DFT results

- BaCd2 in No. 74: r2SCAN with the coupling to phonons electronic specific heat coefficient γ calculated with r2SCAN 6.11 mJ/(mol K²)
- LaFe2P2 in No. 139: PBEsol B0 135 GPa
- hexagonal La2O2S, +3% biaxial strain in the (0001) plane: PBEsol cell volume per atom 19.8 A^3/atom [observed: unstrained La2O2S (P-3m1): volume 19.70 Å³/atom (diffraction)]
- PaPtGa in No. 62: r²SCAN (remark: the magnetic order is undecided) largest atomic magnetic moment 0.16 Bohr magnetons, magnetization 0.00 T, spin polarization ratio at the Fermi energy (absolute value) 0.0 %, ferromagnetic stabilization energy relative to the lowest competing magnetic order -1 meV per magnetic atom